Measured properties

| compound | value [cm3/mol], measured |
|---|---|
| YVO4 (I41/amd): Decrease in molar volume of YVO4 on going from zircon (I41/amd) to scheelite (I41/a), zircon minus scheelite; the density rises from 4.24 to 4.74 g/cm3 | 5.07 |